First-principles data

Q: What does Boltzmann equation in r²SCAN give for α-germanium nitride (temperature: 300)?
A: The Tr(κL)/3 at room temperature from DFT (r2SCAN) and the Boltzmann transport equation is 45.78 W/m-K, the r2SCAN BTE phonon thermal conductivity κph in the direction of poorest heat conduction at room temperature is 39.06 W/m-K, the lattice thermal conductivity anisotropy ratio κ_max/κ_min at room temperature (BTE, r2SCAN) is 1.52, the average relative linewidth ⟨Γ/ω⟩ at room temperature from the r2SCAN phonon Boltzmann equation is 0.21 % and the proportion of κL due to wave-like phonon tunnelling at room temperature (Boltzmann equation, r2SCAN) is 0.79 %.

Q: What does DFT-HSE06 give for a lithium substitutional on gallium complexed with a carbon substitutional on oxygen in beta-gallium oxide (remark: C_O–Li_Ga(-2) has rearranged away from the named sites)?
A: The association energy (> 0 is attractive) for (C_O–Li_Ga)′′ from C_O× + Li_Ga′′ is -0.34 eV.

Q: What does DFT-r2SCAN give for VAuAl [Cmcm]?
A: The DOS near EF (about ±0.4 eV) is 0.528 states/eV per atom, the spin polarization around the Fermi energy is 41.97 %, the highest Gamma-point phonon wavenumber of the calculated cell is 324.5 cm⁻¹ and the highest spin magnetic moment among all atomic sites is 2.418 μ_B.

Q: What does r²SCAN+rVV10 give for αII-vanadyl phosphate?
A: The G-modulus is 52.0 GPa, the elastic modulus is 119 GPa, the Poisson's coefficient ν is 0.15, the crystal density is 3.51 g/cc, the inverse volume compressibility is 45.1 GPa and the AU is 2.2.

Task: estimate the DFT-r2SCAN result for Pt2AlSn4 [R-3m].
Answer: absorption cross section per unit volume of a small sphere in water from 400 to 700 nm 11 μm²/μm³ and absorption cross section per unit volume of a small sphere in water from 700 to 1350 nm 3.5 μm²/μm³

Q: What does r²SCAN shifted to the HSE06 gap give for Na2LaTcN4 [Pmn21]?
A: The static index of refraction (electronic only) is 2.38, the ε∞ is 5.66, the real part of the complex refractive index at 589 nm is 2.57, the birefringence in the long-wavelength limit is 0.207, the birefringence at 589 nm is 0.278 and the constringence is 8.3.

Task: estimate the r²SCAN+rVV10 result for CsRb3In2Br6 [C2/m].
Answer: energy above hull (E_hull) 56 meV atom⁻¹, cohesive energy 2.99 eV/atom and crystal density 3.83 g/cc

Task: estimate the DFT-r2SCAN result for BaZn2Sn2O7 [I4/mmm].
Answer: phonon free energy Fph(50 K) 56 meV atom⁻¹, phonon free energy Fph(100 K) 54 meV atom⁻¹, phonon free energy Fph(200 K) 43 meV atom⁻¹, phonon free energy Fph(298 K) 23 meV atom⁻¹, phonon free energy Fph(600 K) -76 meV atom⁻¹ and phonon free energy Fph(1000 K) -264 meV atom⁻¹

Task: estimate the PBEsol+DMFT at 600 K, paramagnetic result for Nb3Se5Cl7 [P21/m] (at the r2SCAN+rVV10 geometry).
Answer: theoretical band-gap energy 0.70 eV
Measurements on Nb3Se5Cl7 (P21/m) find a band gap of 1.49 eV (monoclinic, 300 K).

Task: estimate the DFT-r2SCAN result for pseudowollastonite (calcium metasilicate) [C2/c].
Answer: energy above hull (E_hull) 17 meV atom⁻¹, cohesive energy 6.31 eV/atom and crystal density 2.92 g/cc
Experimentally, CaSiO3 (wollastonite (β), P-1) has a density of 2.9 g/cm³.

Q: What does DFT-r2SCAN give for Ga3Sn [I4/mmm]?
A: The ħω_p (intraband, unscreened) is 11.20 eV, the lowest volume plasmon energy Ep is 13.49 eV, the plasmonic quality factor −ε1/ε2 at 633 nm is 1.6, the solar absorptance at zero transmittance is 11 %, the VLT (10 nm film) is 8 % and the spectral width of the hyperbolic regime is 0.00 eV.

Task: estimate the DFT-r2SCAN result for BaCaHg4 [P6/mmm].
Answer: bulk modulus B 39 GPa

Q: What does DFT-r2SCAN give for the (100) surface plane of Na2LiBe2F7 [P-421m] (F termination above Na, from the bulk band edges)?
A: The surface EA is 1.66 eV.

Q: What does DFT-r2SCAN give for tetragonal yttrium disilicide?
A: The average Gruneisen parameter at room temperature is 2.16, the thermal pressure coefficient at room temperature is 4.2 MPa/K, the zero-point volume expansion is 0.74 % of volume and the equilibrium volume at room temperature is 19.53 Å^3/atom.
In the lab, YSi2 (P6/mmm) shows a volume of 17.71 Å³/atom (diffraction).

Task: estimate the DFT-r2SCAN result for Mg4In2N [I41/amd].
Answer: bulk modulus B 66 GPa

Q: What does DFT-HSE06 give for Zn2Be3Si5N10 [Pc]?
A: The theoretical band-gap energy is 6.23 eV.

Q: What does DFT-r2SCAN give for ZnBeO2 [I-42d]?
A: The formation energy per atom is -2.26 eV/atom.

Q: What does TM give for a neutral Y vacancy in K2YSbTe4 [P2/m] (32-atom cell, from the pure elements) (remark: doubtful: it includes the strain energy of another functional's geometry)?
A: The ΔEf is 6.86 eV.

Task: estimate the DFT-HSE06 result for Ca4Fe [Pm-3m] (remark: without LO-TO splitting).
Answer: highest Γ-point phonon frequency 223 cm⁻¹

Q: What does DFT-r2SCAN give for La4CoRu3Si4 [P-4m2] (remark: metallic, and in good metals electrons carry most of the heat)?
A: The B/G ratio is 1.56, the speed of sound (longitudinal) is 4.25 km s⁻¹, the shear-wave speed cs is 2.50 km s⁻¹, the average speed of sound is 2.77 km s⁻¹, the ΘD is 298 K and the minimum lattice thermal conductivity is 0.67 W/m-K.

Q: What does r²SCAN+rVV10 give for ScZrTe3 [C2/m]?
A: The maximum ρλ over the transport axes is 43.2 ×10⁻¹⁶ Ω m².

Task: estimate the the RPA on the spins' coupling (on r²SCAN+U's orbitals) result for Co5TeO7 [P21].
Answer: E_AFM − EFM (RPA) -76 meV per magnetic atom

Q: What does DFT-r2SCAN give for Zn2SnS4 [I-42m]?
A: The energy above hull (E_hull) is 42 meV atom⁻¹, the cohesive energy is 3.30 eV/atom, the crystal density is 3.97 g/cc and the formation energy with SOC is -0.728 eV/atom.

Task: estimate the DFT-r2SCAN result for gamma'-molybdenum monocarbide [P63/mmc] (under 8 GPa).
Answer: DOS near EF (about ±0.2 eV) 0.328 states/eV per atom

Task: estimate the DFT-r2SCAN result for Ta2Nb5Ir [I4/mmm].
Answer: real part ε1 of the complex permittivity for 633 nm light -7.0 and imaginary part of the dielectric function at 633 nm 30

Q: What does DFT-HSE06 give for LaMoO3 [Pnma] (temperature: 300)?
A: The relative contribution of four-phonon processes to the scattering of heat-carrying modes at room temperature, from the Boltzmann transport equation with HSE06 is 6.4 % and the phonon mean-free-path at a normalised accumulated thermal conductivity of 0.5 at room temperature (Peierls–Boltzmann equation, HSE06) is 37.9 nm.

Task: estimate the DFT-r2SCAN result for HfCoZn3 [P21/m].
Answer: absorption cross section per unit volume of a small sphere in water from 400 to 700 nm 13 μm²/μm³ and absorption cross section per unit volume of a small sphere in water from 700 to 1350 nm 4.2 μm²/μm³

Q: What does DFT-r2SCAN give for the random-alloy phase of Ni0.492Cu0.508 [Fm-3m]?
A: The volume is 10.9 Å^3/atom.

Task: estimate the r²SCAN+rVV10 result for Ca8Sb5As [I-4].
Answer: elastic stiffness C16 -3.8 GPa

Q: What does DFT-PBEsol give for CdZn3Se4 [R3m]?
A: The volume is 23.7 Å^3/atom.

Task: estimate the r²SCAN+rVV10 with HSE06 band edges result for a tin substitutional on indium in CuInGeSe4 [I-4] (defect formation energy minimized over growth conditions).
Answer: formation energy at the VBM for charge state +1 -0.26 eV, formation energy at the VBM for charge state 0 1.02 eV and formation energy at the VBM for charge state -1 2.47 eV

Q: What does HSE06 + spin-orbit coupling give for the junction between ZnS0.1875Te0.8125 and GaAs0.25Sb0.75 (substrate: InP(110))?
A: The ΔEv (ZnS0.1875Te0.8125 relative to GaAs0.25Sb0.75) is -0.835 eV, the theoretical energy gap of ZnS0.1875Te0.8125 is 1.88 eV and the theoretical energy gap of GaAs0.25Sb0.75 is 0.669 eV.